Compound, Space group, Case, Method, Remark, Result, measured
B1 TaC, -, -, PET-OMAD-S (machine-learned potential), -, volume 11 Å³/atom, volume 11.04 Å³/atom (diffraction)
LiAlTe2, P3m1, -, HSE06 hybrid DFT, -, computed least direct gap 1.01 eV, -
CaNiZnSi₂, I-4m2, -, r2SCAN meta-GGA, -, resistivity at 300 K of a square wire 8 nm wide in r2SCAN 25.7 μΩ cm, -
La3MnN5, I4/mcm, "double counting: following, kelvin: 600", "PBEsol+DMFT at 600 K, paramagnetic", -, "paramagnet's gap by DMFT 0.0 eV; mass enhancement by DMFT 1.5; electronic heat capacity coefficient γ by DMFT, per formula unit 24.4 mJ/(mol K²); paramagnet's largest lasting local moment along one axis by DMFT 0.7 μB; largest instantaneous local moment along one axis by DMFT 1.90 μB", -
ReOsAl₃Si, Amm2, -, r2SCAN meta-GGA, -, magnetic moment 0.0 μB/atom, -
ScInN₂, R-3m, -, GGA-PBEsol, -, lowest optical phonon at the zone centre (negative if imaginary) 133.4 cm⁻¹; mean electronic relative permittivity 9.104; long-wavelength refractive index (mean over directions) 3.017; birefringence (extraordinary less ordinary index) -0.077, -
Rb₂SiBrF₅, P4/nmm, -, r2SCAN+rVV10, -, volume 21 Å³/atom, -
(HF)₃(NF₃), R-3, -, r2SCAN+D3, -, magnetic moment 0.0 μB/atom, -
fluorite-type PtGa₂, -, -1% biaxial strain parallel to (110), GGA-PBE, -, computed band gap 0.0 eV, "unstrained PtGa2 (CaF2 type, Fm-3m): band gap 0 eV (a metal, no gap)"
UAuBi₂, P4/nmm, -, r2SCAN meta-GGA, -, volume 27 Å³/atom, -
NiCu₂Al, F-43m, -, r2SCAN meta-GGA, doubtful: it includes the strain energy of another functional's geometry, formation energy -0.3 eV/atom, -
Ti₂CGe MAX phase, -, -, MACE-MPA-0 (machine-learned potential), -, volume 13 Å³/atom, -
MgZnO₂(10-10) surface, R-3m, 5.3-Å-thick slab, PBE+D3, -, computed band gap 1.1 eV, Mg0.5Zn0.5O (alloy): band gap 4.5 eV (film)
Sr4SiI4, P21/m, -, r2SCAN+rVV10, -, magnetic moment 0.0 μB/atom, -
BaAl₂Se₄, Cccm, -, r2SCAN meta-GGA, -, volume 29 Å³/atom, -
CsAu(OH)2, P1, -, r2SCAN meta-GGA, -, density 5.65 g/cm³; energy above competing phases 55 meV/atom; cohesive energy 3.42 eV/atom, -
ThCoP, P-6m2, -, r2SCAN meta-GGA, -, share of sunlight that a flat surface absorbs 50 %; plasmonic quality −ε1/ε2 at 633 nm 0.00; reflectance at 633 nm 42 %, -
HfIrSi, P-62m, -, r2SCAN meta-GGA, -, density 14.12 g/cm³; energy above competing phases 29 meV/atom; cohesive energy 7.18 eV/atom; states at Fermi level 0.42 per eV per atom, -
Ba2LaTaO6, R-3, -, PET-OMAD-S (machine-learned potential), -, lowest optical phonon at the zone centre (negative if imaginary) 78.22 cm⁻¹, -
antifluorite Li₂Se, -, +1% biaxial strain parallel to (001), GLLB-SC, -, computed band gap 5.2 eV, -
Ni9H, P-3m1, "double counting: fixed, kelvin: 600", PBEsol+DMFT at 600 K with a fixed double counting, -, "magnetic ions' share of the states at the poorer edge of the gap by DMFT, taken as 0 if there is no gap or a wide band sets it 0.0 %", -
β-HfNBr, R-3m, -, r2SCAN+rVV10, -, density 8.23 g/cm³; energy above competing phases -157 meV/atom; cohesive energy 6.27 eV/atom, -
BaGaSnH, P3m1, -, HSE06 hybrid DFT, -, computed least direct gap 0.90 eV, -
NaCl-type RbBr, -, at p = 1.5 GPa, GGA-PBEsol, without LO-TO splitting, highest zone-center phonon 105 cm-1, "RbBr (Fm-3m): highest zone-centre phonon 88 cm⁻¹ (film, far-infrared transmission)"